{"formula": "Pd2B", "sg": "Pnnm", "case": "-3.6% biaxial strain in the (100) plane, other dimensions held", "xc": "PET-MAD-S 1.6 (machine-learned potential)", "lowest q = 0 optical phonon frequency ν_opt (minus sign if imaginary) [cm^-1]": 105.1}
{"formula": "YSi (yttrium monosilicide)", "sg": "P21/m", "xc": "r2SCAN", "ħω_p [eV]": 3.29, "Fermi velocity v_F (rms) [×10⁵ m/s]": 4.46, "λ × ρ_0 [×10⁻¹⁶ Ω m²]": 20.9, "min. plasma freq. [eV]": 1.18, "largest principal plasma frequency [eV]": 5.07, "best-axis ρλ [×10⁻¹⁶ Ω m²]": 9.08}
{"formula": "Hf2Fe3Si4", "sg": "Cmce", "xc": "r2SCAN", "μ_0M [T]": 0.38, "spin polarization at E_F [%]": -14}
{"formula": "pseudobrookite-type Sc2TiO5", "xc": "a symmetry test for piezoelectricity", "max. harvester FoM e31,f²/ε [GPa]": 0.0, "hydrostatic charge constant (d_h) [pC/N]": 0.0, "maximum shear piezoelectric coefficient [pC/N]": 0.0, "maximum thickness-shear mode (TSM) coupling k² [%]": 0.0}
{"formula": "YCdInCl6", "sg": "P-31c", "xc": "r²SCAN+rVV10", "VB1–VB2 splitting [eV]": 0.31}
{"formula": "BaZn2Si2O7", "sg": "Cmcm", "xc": "HSE06", "calculated direct gap E_g^dir [eV]": 5.43}
{"formula": "HoBi2O4Cl", "sg": "P4/mmm", "xc": "r2SCAN", "mean longitudinal optical phonon energy [meV]": 48}
{"formula": "C7H15B10CoS2", "sg": "P-1", "xc": "r²SCAN+rVV10", "ΔH_f [eV atom⁻¹]": -0.06}
{"formula": "W10O29", "sg": "P2/m", "xc": "PBE", "unit-cell parameter a [Å]": 12.253, "length of lattice vector b [Å]": 3.804, "unit-cell parameter c [Å]": 23.845, "interaxial angle β [deg]": 94.88, "experimental value": "a = 12.08, b = 3.782, c = 23.62 Å (polycrystal, powder X-ray diffraction, on the paper's own axes)"}
{"formula": "Co3PdTe8", "sg": "C2/m", "xc": "r²SCAN+rVV10", "energy per unit area required to peel a layer from the bulk [meV/Å²]": 37.6, "exfoliation energy E_exf [meV per atom]": 159, "interlayer binding energy for an energetically more favourable stacking [meV/Å²]": 37.9, "monolayer density of states at the Fermi level [per eV per atom]": 0.54, "monolayer work function [eV]": 5.18}
{"formula": "FeCoAs4", "sg": "P2/m", "case": "neutral cobalt vacancy (VCo), 24-atom cell", "xc": "PBEsol", "mean outward relaxation of the nearest neighbours around the defect [Å]": -0.044, "largest host-atom relaxation distance [Å]": 0.113}
{"formula": "C12H6MnN2O4", "sg": "C2/c", "xc": "r²SCAN+rVV10", "antiferromagnetic ordering temperature [K]": 10, "mean-field ordering temperature [K]": 20, "Weiss temperature [K]": -20, "magnon band width [meV]": 2.0, "spin-wave velocity along the fastest direction [km s⁻¹]": 1.2, "minimum magnon velocity v_min [km s⁻¹]": 0.61}
{"formula": "PbBrI", "sg": "R-3m", "case": "+2% biaxial strain in the (0001) plane", "xc": "r²SCAN+D3(BJ)", "volume [Å³ per atom]": 39.7}
{"formula": "Cs2Tl2CaCl6", "sg": "C2/m", "xc": "r²SCAN+rVV10", "normalized first moment of the occupied Cl 3p projected density of states about the VBM [eV]": -1.44}
{"formula": "Lu2C3N6", "sg": "R-3c", "case": "+1.6% uniaxial strain along [1-100]", "xc": "PBEsol", "calculated minimum direct band gap [eV]": 4.020}
{"formula": "Rb3NaU3S8", "sg": "R-3m", "xc": "r²SCAN+rVV10", "Na NQCC (absolute value) [MHz]": 1.09, "highest ν_NQR(Na) [MHz]": 0.546}
{"formula": "HfNbC2", "sg": "P4/nmm", "case": "(110) surface", "xc": "r2SCAN", "remark": "on (110), with the saddle 0.39 eV below the gas", "r²SCAN barrier height E_b for dissociative chemisorption of gaseous H2O [eV]": 0.00}
{"formula": "Ag2SnBi", "sg": "P4/mmm", "xc": "r2SCAN", "average Bader charge of Ag [e]": -0.12, "average Bader charge of Sn [e]": 0.20, "average Bader charge of Bi [e]": 0.05}
{"formula": "TiMo3As8", "sg": "Pm", "xc": "r2SCAN", "theoretical density [g/cm^3]": 7.678, "mean nearest-neighbour (NN) spacing [Å]": 2.605, "unit-cell parameter a [Å]": 7.118, "length of lattice vector b [Å]": 3.410, "unit-cell parameter c [Å]": 8.439, "conventional unit-cell parameter β [deg]": 99.10}
{"formula": "Tc2As3", "sg": "P-1", "xc": "r2SCAN", "electronic density of states at the Fermi level N(E_F) [per eV per atom]": 0.31}
{"formula": "film of cubic Al(111) on orthorhombic Ca2Ge(001)", "xc": "r²SCAN+rVV10", "remark": "this method failed a lab check: work of separation", "ideal work of separation (W_sep) [J m-2]": 1.24}
{"formula": "CdZn2S3", "sg": "Cc", "case": "sulfur antisite on the zinc site (SZn), site 4a at 0.0 0.25 0.5", "xc": "r²SCAN with HSE06 band edges", "transition level ε(+2/+1) measured from the VBM [eV]": 0.25, "transition level ε(+2/+1) measured down from the CBM [eV]": 2.57, "transition level ε(+1/0) measured from the VBM [eV]": 0.81, "transition level ε(+1/0) measured down from the CBM [eV]": 2.01, "transition level ε(0/−1) measured from the VBM [eV]": 1.80, "transition level ε(0/−1) measured down from the CBM [eV]": 1.01}
{"formula": "PtGaSi", "sg": "P4/nmm", "xc": "PBEsol", "calculated E_gap [eV]": 0.00}
{"formula": "Y3Au2Cd3", "sg": "P-62m", "xc": "r2SCAN", "DOS(E_F) (with SOC) [per eV per atom]": 0.72}